Compound  Symmetry  Case  Method  Remark  Result  observed
Ta$_5$Os$_2$Ir$_4$Ge$_5$  I$\bar{4}$, no. 82  -  PBE  -  volume per atom 17.5 Å^3/atom  -
Sc(IO$_3$)$_3$ (scandium iodate)  R$\bar{3}$, no. 148  -  r²SCAN+rVV10  -  frequency of the lowest Γ-point optical mode 68 cm^-1; frequency of the highest optical mode at the Γ point (LO–TO splitting included) 864 cm^-1; minimum eigenvalue of the static dielectric tensor 6.58  -
MgRh$_3$SiB  P$\bar{6}$2m, no. 189  -  PBEsol, Reuss's bound at 300 K  -  Reuss lower bound on the bulk modulus at T = 300 K from GGA-PBEsol 201.7 GPa  -
CuMn$_2$O$_5$(OH)  Pmn2$_1$, no. 31  -  r²SCAN+rVV10  -  calculated direct band gap 0.64 eV  -
Ba2Sr2Mn2Fe2O9  P4/mmm  -  r2SCAN  -  volume per atom 13.8 Å^3/atom  -
Hf$_2$Si (dihafnium silicide)  I4/mcm, no. 140  -  r2SCAN  -  volume per atom 18.5 Å^3/atom  -
MnWCl7  P42/mmc  -  r²SCAN+rVV10  -  calculated direct band gap 0.62 eV  -
double perovskite Cs2AgInBr6  Fm-3m  -  HSE06  -  calculated E$_g$^dir 1.362 eV  optical gap 2.36 eV (powder, diffuse reflectance)
Ra$_3$Ga$_2$N$_4$  Pnna, no. 52  -  r2SCAN  without LO-TO splitting  top zone-centre optical mode 598 cm^-1  -
rock-salt SnTe  Fm-3m  -  HSEsol  -  magnetization M 0.00 μB/atom  -
AgTlI$_2$  I4/mcm, no. 140  -  PBEsol  -  enthalpy of formation -0.55 eV per atom  -
Mn$_3$ZnBi$_4$  P6$_3$/mmc, no. 194  -  r²SCAN+rVV10  -  enthalpy of formation 0.01 eV per atom  -
LiCaCoF6  P-31c  no spin  r2SCAN  -  enthalpy of formation -3.02 eV per atom  -
CrGe (chromium monogermanide)  P2$_1$3, no. 198  -  r2SCAN  -  D$_{calc}$ 7.06 g/cm3; E$_{compound}$ − E$_{competing}$ phases 60 meV per atom; atomization energy per atom 3.62 eV per atom; density of states at the Fermi level 0.36 per eV per atom  -
Pb$_6$Sn  R$\bar{3}$m, no. 166  -  r²SCAN+rVV10  -  magnetization M 0.00 μB/atom  -
Tl2Mn3Se4  C2/m  -  r2SCAN  -  D$_{calc}$ 6.27 g/cm3; E$_{compound}$ − E$_{competing}$ phases 26 meV per atom; atomization energy per atom 3.44 eV per atom  -
YPS$_4$ (yttrium thiophosphate)  I$\bar{4}$, no. 82  -  PBEsol  -  lowest optical phonon frequency at Γ (imaginary shown as negative) 83.72 cm^-1  -
spinel zinc gallate  -  temperature: 300  self-consistent phonons (a learned potential corrected by r²SCAN, on DFT's structure as the potential relaxed it when warm)  -  minimum static SCPH frequency in the supercell at 300 K with a machine-learned potential corrected to r2SCAN 89 cm^-1; lowest cell-doubling ω$_{static}$ (SCPH, 300 K, r2SCAN-corrected MLP) 89 cm^-1; lowest static optical phonon frequency at Γ (SCPH, r²SCAN-corrected potential, 300 K) 130 cm^-1; vibrational anharmonicity σ at 300 K calculated by SCPH with an r2SCAN-corrected machine-learning force field 0.23; mean atomic volume at 300 K by SCPH with an r²SCAN-corrected machine-learned force field 10.42 Å^3/atom; vibrational contribution to the free energy at 300 K by SCPH with an interatomic potential corrected to the r2SCAN level 46.6 meV per atom  -
Mg$_2$OsH$_6$  Fm$\bar{3}$m, no. 225  -  r²SCAN+D3  -  D$_{calc}$ 5.66 g/cm3; E$_{compound}$ − E$_{competing}$ phases -133 meV per atom  -
ScPd$_3$  Pm$\bar{3}$m, no. 221  in the YPd$_3$ lattice  PBEsol  -  near-Fermi-level density of states (DOS, window half-width ≈ 0.2 eV) 0.755 states/eV per atom; mean Fermi velocity ⟨v$_F$⟩ 3.409 10⁵ m/s; Voigt–Reuss–Hill shear modulus 51.69 GPa; polycrystalline Young's modulus (Hill) 133.7 GPa; C11 154.0 GPa; C12 84.80 GPa  -
BeAl$_2$O$_4$ (beryllium aluminate)  Fd$\bar{3}$m, no. 227  -  r2SCAN  -  K$_0$ 226 GPa  BeAl2O4 (olivine, Pnma): bulk modulus 242 GPa (single crystal, 300 K, isothermal, K' fixed at 4, natural sample, high-pressure X-ray diffraction)
NaMgF$_3$ (sodium magnesium fluoride)  Pm$\bar{3}$m, no. 221  -  r²SCAN+rVV10  -  enthalpy of formation -3.49 eV per atom  NaMgF3 (Pnma): formation enthalpy -1716 kJ/mol (298 K)
antifluorite Mg2Ge  Fm-3m  at 1.5 GPa  PBE  -  K$_0$ 56 GPa  Mg2Ge (Fm-3m) at ambient pressure: bulk modulus 54.6 GPa (single crystal, from measured single-crystal elastic constants)
Nb$_2$ZnN  P6$_3$/mmc, no. 194  -  PBEsol  -  D$_{calc}$ 7.91 g/cm3; density of states at the Fermi level 0.53 per eV per atom  -
LiMg2MnH6  P-3m1  -  r2SCAN  -  D$_{calc}$ 2.13 g/cm3; atomization energy per atom 2.47 eV per atom  -
Cs2Na2ZrTe4  C222  -  r2SCAN  -  ion-clamped dielectric constant 4.09  -
zinc-blende mercury selenide  F$\bar{4}$3m, no. 216  -  PBE  -  enthalpy of formation -0.22 eV per atom  formation enthalpy -0.304 eV/atom (sphalerite)
Na$_2$ZnSe$_2$  Ibam, no. 72  -  r²SCAN+rVV10  -  Fröhlich electron–LO-phonon coupling constant α for the conduction band 1.24; binding energy of the large electron polaron 32.9 meV; Fröhlich α$_h$ 2.88; large hole polaron binding energy 78.2 meV; mean LO-phonon energy E$_{LO}$ 26 meV; ε$_{static}$ (polaron model input) 10.2  -
In$_3$AlSb$_4$  P$\bar{4}$3m, no. 215  -  PBEsol  -  volume per atom 33.2 Å^3/atom  -
CuTi3S6  R-3  -  r2SCAN  -  D$_{calc}$ 3.75 g/cm3; E$_{compound}$ − E$_{competing}$ phases 32 meV per atom; atomization energy per atom 4.94 eV per atom; density of states at the Fermi level 0.39 per eV per atom  -
rutile tin dioxide  -  (001) plane strained biaxially by -4.5%  PBEsol  -  a-axis length 4.558 Å; c 3.339 Å; D$_{calc}$ 7.213 g/cm3; mean distance to the closest neighbouring atom 1.986 Å; shortest center-to-vertex distance in the Sn coordination polyhedron 1.986 Å; maximum distance from Sn to its first-shell neighbors 2.078 Å  unstrained SnO2 (rutile, P42/mnm): a = 4.74, c = 3.19 Å; unstrained SnO2 (tetragonal, P42/mnm): density 6950 kg/m³ (293 K)
BaFePdAs$_2$  I4/mmm, no. 139  -  r2SCAN  -  magnetization M 0.00 μB/atom  -